DFT results

TiNb3CN2 [Imm2] | PBEsol | volume per atom 11.7 Å3/atom
EuCuSeF [P4/nmm] | r²SCAN | lattice vibrational free energy at 50 K 26 meV atom⁻¹ | lattice vibrational free energy at 100 K 20 meV atom⁻¹ | lattice vibrational free energy at 200 K -3 meV atom⁻¹ | lattice vibrational free energy at 298 K -38 meV atom⁻¹ | lattice vibrational free energy at 600 K -188 meV atom⁻¹ | lattice vibrational free energy at 1000 K -447 meV atom⁻¹
Ba2BO3Br [P-3m1], Se-for-Br substitution, in the growth that favours it most | r2SCAN with HSE06 band edges (remark: further charges may be stable) | E_f(q = 0, EF = E_VBM) 0.85 eV | E_f(q = -1, EF = E_VBM) 2.24 eV
SnCu3(100) slab [I4/mmm], 7.7 Å film | r2SCAN+SOC | WF 4.54 eV
Co3CaSi2 [P6/mmm] | r²SCAN | Fermi-level DOS projected onto Ca 3d orbitals (per eV per Ca atom) 0.15 | Fermi-level DOS projected onto Co 3d orbitals (per eV per Co atom) 0.66 | Fermi-level DOS projected onto Si 3p orbitals (per eV per Si atom) 0.18
AuY5Se4 [I4/m] | r²SCAN | 450 nm reflectance 28 % | 550 nm reflectance 40 % | 633 nm reflectance 44 % | 650 nm reflectance 46 %
In0.5Ga0.5As0.8125P0.1875/In0.9375Al0.0625As0.4375P0.5625 heterostructure on InP(001) | HSE06+SOC | CBO (In0.9375Al0.0625As0.4375P0.5625 relative to In0.5Ga0.5As0.8125P0.1875) 0.080 eV | VBO (In0.5Ga0.5As0.8125P0.1875 relative to In0.9375Al0.0625As0.4375P0.5625) 0.165 eV | computed band gap Eg of In0.5Ga0.5As0.8125P0.1875 0.789 eV | computed band gap Eg of In0.9375Al0.0625As0.4375P0.5625 1.034 eV
C17H12FNO [P-1] | r2SCAN+rVV10 | E_hull 211 meV atom⁻¹ | cohesive energy of the solid 5.37 eV/atom | ρ_calc 1.46 g/cm³
P-6m2 NbN(10-10) on Fd-3m C(100) | r2SCAN+rVV10 | shortest nearest-neighbor distance across the interface 1.47 Å
BaSrAuSb [F-43m] | DD-r2SCANH | computed minimum vertical band gap 1.418 eV
BaYAuSe3 [Cmcm] | r2SCAN+rVV10 shifted to the HSE06 gap | RI (long-wavelength limit) 2.70 | electronic contribution to the dielectric constant 7.27 | refractive index n (λ = 589 nm) 2.98 | optical anisotropy Δn in the long-wavelength limit 0.070 | Δn(589 nm) 0.123 | optical absorption edge at 1 μm⁻¹ (direct transitions only) 2.27 eV
calcium pernitride (CaN2) [I4/mmm] | r²SCAN | G 33.2 GPa | Young modulus 88.4 GPa | lateral contraction ratio ν 0.33 | ρ_calc 2.92 g/cm³ | bulk modulus under hydrostatic loading 82.5 GPa | universal anisotropy index (5G_V/GR + KV/KR − 6) 10; vs measured: bulk modulus 89 GPa (298 K, synchrotron powder XRD in a diamond-anvil cell)